DFT results

compound & space group & method & volume [Å³ per atom] & lab value \\
\hline
GdTbCl₆ & No. 5 & r²SCAN+rVV10 & 31 & - \\
C₆H₈N₁₀O₁₀ & No. 2 & HSE06+D3 & 10 & volume 10.11 Å³/atom (173 K, diffraction) \\
CaPt₂GaSn & No. 129 & r2SCAN meta-GGA & 21 & - \\
FrKNaBi & P-3m1 & r²SCAN+rVV10 & 44 & - \\